First-principles data

Sr2SnSbAs in #11, 300 K; r²SCAN+rVV10; lattice thermal conductivity κ_L 1.8 W/mK; k_L (no isotope scattering) 1.8 W/mK; lattice thermal conductivity at a grain size of 100 nm 1.3 W/mK; thermal diffusivity of the lattice 1.6 mm²/s; heat capacity at constant volume (C_v) 1.18 MJ/(m³ K); heat-capacity-weighted anharmonic phonon linewidth as a percentage of frequency 1.9
ZnAl4As4S in R3m, +0.8% biaxial strain in the (0001) plane; DFT-PBEsol; wavenumber of the lowest-lying optical phonon at the Brillouin zone centre (negative if imaginary) 49.89 cm^-1
cuprite (Cu2O), shear strain of +4.5% between the [110] and [001] directions; DFT (r2SCAN) (remark: without LO-TO splitting); highest Γ-point phonon frequency 652 cm^-1 [measured: unstrained Cu2O (cuprite, Pn-3m): highest zone-centre phonon = 605 cm⁻¹ (single crystal, infrared reflectance with Kramers-Kronig transformation)]
Ir2CrAl in #139; DFT (r2SCAN); highest spin moment in any atom-centred sphere 2.47 μ_B